DFT results

| crystal | space group | system | functional | remark | result | observed |
|---|---|---|---|---|---|---|
| La2Al2Ge3 | C2/m | - | DFT (r2SCAN) | - | energy above the convex hull 17 meV/atom; cohesive energy 4.50 eV/atom; total density of states (TDOS) at E_F 0.50 per eV per atom; band value of the electronic specific heat coefficient 8.19 mJ/(mol K²); ρ 5.46 g cm⁻³ | - |
| B2 VRu | Pm-3m | - | PBEsol+DMFT | - | coefficient of the T-linear term in the electronic heat capacity 9.654 mJ/(mol K²) | - |
| amorphous Si12Te80Se8 | - | - | r²SCAN+rVV10 | a learned potential made the glass | lattice vibrational entropy at 300 K 5.74 k_B per atom; zero-point vibrational energy (ZPVE) 22.1 meV/atom | - |
| SrRhSi | P4/nmm | - | PBEsol+DMFT | - | coefficient of the T-linear term in the electronic heat capacity 3.390 mJ/(mol K²) | - |
| tetragonal Gd2NiRhB2N2 | P-4m2 | - | DFT (r2SCAN) | - | energy above the convex hull 0.0 meV/atom; cohesive energy 6.23 eV/atom; total density of states (TDOS) at E_F 0.32 per eV per atom; band value of the electronic specific heat coefficient 6.08 mJ/(mol K²); ρ 8.93 g cm⁻³ | - |
| LaPd2Ge2 | I4/mmm | - | DFT (r2SCAN) | - | Δ_SC 0.33 meV; relative spread of the superconducting gap 63 %; λ_L 49 nm; superconducting coherence length 230 nm; electronic heat capacity coefficient renormalised by electron-phonon coupling 10 mJ/(K² mol of formula units); D(E_F) including both spins 0.51 per eV per atom | Sommerfeld coefficient = 8.25 mJ/(mol K²) (below 5 K, by relaxation calorimetry, on a polycrystal) |
| trigonal ZrCo2P2 | P-3m1 | at a pressure of 1.5 GPa | PBEsol+DMFT | - | coefficient of the T-linear term in the electronic heat capacity 13.570 mJ/(mol K²) | - |
| monoclinic Ca3Zn2Sb4 | C2/m | - | r²SCAN+rVV10 | - | energy above the convex hull 117 meV/atom; cohesive energy 3.05 eV/atom; total density of states (TDOS) at E_F 0.39 per eV per atom; band value of the electronic specific heat coefficient 8.28 mJ/(mol K²); ρ 5.11 g cm⁻³; formation energy with SOC -0.702 eV/atom | - |
| monoclinic Zr2Pd4Au3 | C2/m | - | DFT (r2SCAN) | - | energy above the convex hull 7 meV/atom; cohesive energy 4.90 eV/atom; total density of states (TDOS) at E_F 0.42 per eV per atom; band value of the electronic specific heat coefficient 8.91 mJ/(mol K²); ρ 13.14 g cm⁻³; formation energy with SOC -0.684 eV/atom | - |
| amorphous Sb15Se51S34 | - | - | r²SCAN+rVV10 | a learned potential made the glass | lattice vibrational entropy at 300 K 4.91 k_B per atom; zero-point vibrational energy (ZPVE) 29.1 meV/atom | - |
| Ni50Ta20B30 amorphous alloy (at.%) | - | - | DFT (r2SCAN) | a learned potential made the glass | total density of states (TDOS) at E_F 0.55 per eV per atom; band-structure Sommerfeld coefficient γ_band 1.6 ×10⁻⁴ k_B/K per atom | - |
| rhombohedral CrTiN2 | R-3m | - | r²SCAN, quasi-harmonic to first order, at constant pressure, with the electrons' part, if any | - | C_P (r²SCAN, T = 300 K) 75.2 J/(mol K) | - |
| Cu2RhCo4Ni | P4/mmm | on the lattice of Ir2RhCo4Ni | PBEsol+DMFT | - | coefficient of the T-linear term in the electronic heat capacity 166.72 mJ/(mol K²) | - |
| AlB2-type MgB2 | P6/mmm | - | DFT (PBEsol) | - | coefficient of linear expansion at 300 K averaged over the three principal axes 8.077 ppm/°C; Grüneisen coefficient at a temperature of 300 K 1.246; heat capacity at 300 K under constant pressure 49.26 J/(mol K); entropy S at T = 298.15 K 33.93 J/(mol K) | linear thermal expansion coefficient = 8.3 10⁻⁶/K (298 K, approximate value), heat capacity = 11.59 cal/(mol K) (293 K), standard entropy = 8.6 cal/(mol K) (298 K) |
| monoclinic Ni2V2O7 | P21/c | - | r²SCAN+U, quasi-harmonic to first order, at constant pressure, with the electrons' part, if any | - | heat capacity at constant pressure at 300 K (r2SCAN+U) 201 J/(mol K) | - |
| La3Rh3Ga2 | Cmcm | - | DFT (r2SCAN) | - | energy above the convex hull 44 meV/atom; cohesive energy 5.04 eV/atom; total density of states (TDOS) at E_F 0.48 per eV per atom; band value of the electronic specific heat coefficient 8.96 mJ/(mol K²); ρ 8.09 g cm⁻³ | - |
| rhombohedral LaPdCuIn | R3m | - | DFT (r2SCAN) | - | energy above the convex hull 112 meV/atom; cohesive energy 4.13 eV/atom; total density of states (TDOS) at E_F 0.79 per eV per atom; band value of the electronic specific heat coefficient 7.44 mJ/(mol K²); ρ 8.04 g cm⁻³ | - |
| monoclinic Pt5B2 | C2/c | - | DFT (r2SCAN) | - | energy above the convex hull 72 meV/atom; cohesive energy 6.01 eV/atom; total density of states (TDOS) at E_F 0.31 per eV per atom; band value of the electronic specific heat coefficient 5.11 mJ/(mol K²); ρ 18.25 g cm⁻³; formation energy with SOC -0.152 eV/atom | - |
| Ba2TbReO6 | Fm-3m | - | DFT (r2SCAN) | - | energy above the convex hull 0.0 meV/atom; total density of states (TDOS) at E_F 0.41 per eV per atom; band value of the electronic specific heat coefficient 9.6 mJ/(mol K²); ρ 8.01 g cm⁻³; total mag. moment w/o 4f contribution 0.00 μB per formula unit; formation energy with SOC -2.909 eV/atom | - |
| amorphous Si68Mg32 oxynitride with 48% N | - | - | r²SCAN+rVV10 | a learned potential made the glass | lattice vibrational entropy at 300 K 1.54 k_B per atom; zero-point vibrational energy (ZPVE) 99.2 meV/atom | - |
| Ca3La5Te8 | R-3m | - | r²SCAN+rVV10 | - | energy above the convex hull 35 meV/atom; cohesive energy 4.83 eV/atom; total density of states (TDOS) at E_F 0.47 per eV per atom; band value of the electronic specific heat coefficient 17.6 mJ/(mol K²); ρ 5.78 g cm⁻³; formation energy with SOC -1.832 eV/atom | - |
| hexagonal Co3InSn2 | P6/mmm | - | DFT (r2SCAN) | - | energy above the convex hull 34 meV/atom; cohesive energy 3.82 eV/atom; total density of states (TDOS) at E_F 0.31 per eV per atom; band value of the electronic specific heat coefficient 4.38 mJ/(mol K²); ρ 8.53 g cm⁻³; formation energy with SOC 0.031 eV/atom | - |
| Cu6Sn5 co-doped with Pd (2 of 12 Cu sites) and Sb (2 of 10 Sn sites) | - | - | DFT (r2SCAN) | - | volume change on formation from the elements -7.13 %; formation enthalpy ΔH_f -0.123 eV/atom; E_hull (compound itself excluded from the hull) 0.0101 eV/atom | - |
| hexagonal Y3CoAl3Sn2 | P-62m | (10-10) surface plane, 6.2 Å thick | PBEsol+DMFT | - | coefficient of the T-linear term in the electronic heat capacity 22.014 mJ/(mol K²) | - |
| Ti5Nb2Pd | I4/mmm | - | DFT (r2SCAN) | - | energy above the convex hull 70 meV/atom; cohesive energy 5.15 eV/atom; total density of states (TDOS) at E_F 1.28 per eV per atom; band value of the electronic specific heat coefficient 24.16 mJ/(mol K²); ρ 6.58 g cm⁻³ | - |
| rhombohedral Ba2AlRuO6 | R-3m | - | DFT (r2SCAN) | - | vib. entropy (50 K) 15 J/(mol K); vib. entropy (100 K) 55 J/(mol K); vib. entropy (200 K) 138 J/(mol K); vib. entropy (298 K) 209 J/(mol K); vib. entropy (600 K) 361 J/(mol K); vib. entropy (1000 K) 483 J/(mol K) | - |
| Mg2TiGa | P4/mmm | - | PBEsol+DMFT | - | coefficient of the T-linear term in the electronic heat capacity 8.028 mJ/(mol K²) | - |
| rhombohedral SnSbSe3 | R3m | temperature: 300 | self-consistent phonons (a learned potential corrected by r²SCAN+rVV10, on DFT's structure as the potential relaxed it when warm) | - | minimum static SCPH frequency in the supercell at 300 K with a machine-learned potential corrected to r2SCAN 17 cm⁻¹; static ω of the softest cell-doubling phonon (T = 300 K, SCPH, r²SCAN-corrected ML potential) 17 cm⁻¹; static SCPH frequency of the lowest zone-center optical mode at 300 K using an r2SCAN-corrected MLIP 44 cm⁻¹; degree of anharmonicity at 300 K with zero-point vibrations included (SCPH, ML potential corrected to r2SCAN) 0.32; vibrational contribution to the free energy at 300 K by SCPH with an interatomic potential corrected to the r2SCAN level -58.8 meV/atom; SCPH phonon entropy S_ph(300 K) from an ML potential with an r²SCAN correction 220.5 J/(mol K) | - |
| Mo | Im-3m | - | DFT (r2SCAN) | - | energy above the convex hull 0.0 meV/atom; cohesive energy 5.63 eV/atom; total density of states (TDOS) at E_F 0.55 per eV per atom; band value of the electronic specific heat coefficient 1.30 mJ/(mol K²); ρ 10.19 g cm⁻³ | cohesive energy = 157.3 kcal/mol (A2, heat of sublimation at 298 K), Sommerfeld coefficient = 1.83 mJ/(mol K²) (natural isotopic composition), density = 10.22 g/cm³ (at STP) |
| monoclinic TiMoSi4 | C2/m | - | DFT (r2SCAN) | - | energy above the convex hull 99 meV/atom; cohesive energy 5.24 eV/atom; total density of states (TDOS) at E_F 0.30 per eV per atom; band value of the electronic specific heat coefficient 4.20 mJ/(mol K²); ρ 5.18 g cm⁻³ | - |
| Mg3SeS2 | Cc | - | DFT (r2SCAN) | - | vib. entropy (50 K) 15.0 J/(mol K); vib. entropy (100 K) 48.0 J/(mol K); vib. entropy (200 K) 114.0 J/(mol K); vib. entropy (298 K) 164.4 J/(mol K); vib. entropy (600 K) 262.2 J/(mol K); vib. entropy (1000 K) 337.2 J/(mol K) | - |
| C14 NbCo2 | - | - | DFT (r2SCAN) | - | vib. entropy (50 K) 7.2 J/(mol K); vib. entropy (100 K) 29.1 J/(mol K); vib. entropy (200 K) 68.1 J/(mol K); vib. entropy (298 K) 95.1 J/(mol K); vib. entropy (600 K) 145.5 J/(mol K); vib. entropy (1000 K) 183.3 J/(mol K) | NbCo2 (Fd-3m): standard entropy = 22 cal/(mol K) (298 K) |